Calculated properties

HfMnRuRh (F-43m) | SCAN (remark: doubtful: it includes the strain energy of another functional's geometry) | heat of formation -0.67 eV per atom
Zr3CoIr2Ga2Al (Amm2) | DFT (r2SCAN) | heat of formation -0.82 eV per atom
orthorhombic Y2Ni2O5 (Pnma, orthorhombic) | r²SCAN+U | heat of formation -2.64 eV per atom
Ba8CuAg2 (C2/m) | DFT (r2SCAN) | heat of formation -0.03 eV per atom
Cu2ZnSnS4 (I-4) | DFT (PBEsol) | heat of formation -0.48 eV per atom; vs lab value: formation enthalpy = -0.606 eV per atom (at 298 K, by reaction calorimetry from simple sulphides)
orthorhombic ScV2BSi (Cmcm, orthorhombic) | DFT (PBE) | heat of formation -0.28 eV per atom
monoclinic Zr3Rh4As4 (Pm, monoclinic) | DFT (r2SCAN) | heat of formation -0.96 eV per atom
TiRh8 (I4/mmm) | DFT (r2SCAN) | heat of formation -0.27 eV per atom
YbGa2Se4 (Cccm) | r²SCAN+rVV10 | heat of formation -1.13 eV per atom
orthorhombic CoB (Pnma, orthorhombic), with r2SCAN cell and atomic positions | RPA (remark: from ferromagnetic hcp Co) | heat of formation -0.27 eV per atom
Ti2CS MAX phase | DFT (r2SCAN) | heat of formation -1.43 eV per atom
Ba3Ga10GeO20 (C2/m) | DFT (r2SCAN) | heat of formation -2.32 eV per atom
cubic Ba2AlTaO6 (Fm-3m, cubic) | hybrid DFT (HSE06) | heat of formation -3.11 eV per atom
monoclinic KInP2O7 (P2_1/c, monoclinic) | DFT (r2SCAN) | heat of formation -2.39 eV per atom
Co4Cu5 (I4/mmm) | DFT (r2SCAN) | heat of formation 0.13 eV per atom
monoclinic TiSiP2 (Pm, monoclinic) | rVV10 | heat of formation -0.49 eV per atom